Q: What does PBEsol+DMFT at 600 K, paramagnetic give for tetragonal SrCoF4 [I41/a, No. 88] (double counting: following, kelvin: 600)?
A: The paramagnetic bandgap E_g calculated with DMFT is 7.5 eV, the largest persistent on-site moment along one axis in the paramagnetic DMFT solution is 2.9 μ_B and the largest DMFT instantaneous local moment m_inst along the spin quantisation axis is 2.95 μ_B.

Q: What does PBEsol give for α-zirconium [P63/mmc, No. 194] ((0001)-plane biaxial strain: +2%)?
A: The room-temperature resistivity is 54 uOhm cm.
In the lab, unstrained Zr (α, P63/mmc) shows a resistivity of 41 μΩ cm (293 K).

Task: estimate the PBEsol result for orthorhombic Cs2PoSeS [Imm2, No. 44].
Answer: E_form -0.9 eV/atom

Task: estimate the r2SCAN result for cubic ZrIrBi [F-43m, No. 216].
Answer: ρ_calc 12.23 g/cm^3, formation energy ΔE_cp relative to the most competing phases -140 meV per atom and cohesive energy 5.82 eV/atom

Q: What does PBE give for B2 TiOs [Pm-3m]?
A: The cell volume per atom is 15 A^3/atom.
As measured, TiOs (Pm-3m) has a volume of 14.61 Å³/atom (diffraction).

Q: What does PBEsol give for cubic potassium bismuthide [Fm-3m, No. 225]?
A: The softest optical mode frequency at q = 0 (negative if unstable) is 55.31 1/cm.

Task: estimate the r²SCAN+rVV10 result for Zn4SI6 [R3].
Answer: net magnetization 0.0 μ_B/atom

Task: estimate the r²SCAN+U+rVV10 result for tetragonal Ra2CrWO6 [I4/mmm, No. 139].
Answer: ρ_calc 9.12 g/cm^3 and formation energy ΔE_cp relative to the most competing phases 5 meV per atom

Task: estimate the PBE result for WSiC2 [P3m1].
Answer: cell volume per atom 12 A^3/atom

Task: estimate the PBE result for tetragonal Mn3Pt2 [I4/mmm, No. 139].
Answer: ρ_calc 12.93 g/cm^3, formation energy ΔE_cp relative to the most competing phases 91 meV per atom, cohesive energy 4.84 eV/atom and density of states at the Fermi energy 0.89 per eV per atom

Task: estimate the derived from a calculation of effective masses (r²SCAN on HSE06's structure, without spin-orbit coupling) result for rhombohedral K2LuScS4 [R-3m, No. 166].
Answer: heavier-to-lighter carrier mean effective mass ratio (r2SCAN) 1.19

Task: estimate the PBE result for hexagonal TiCoGe [P-62m, No. 189].
Answer: ρ_calc 7.19 g/cm^3, formation energy ΔE_cp relative to the most competing phases 12 meV per atom, cohesive energy 5.28 eV/atom and density of states at the Fermi energy 0.54 per eV per atom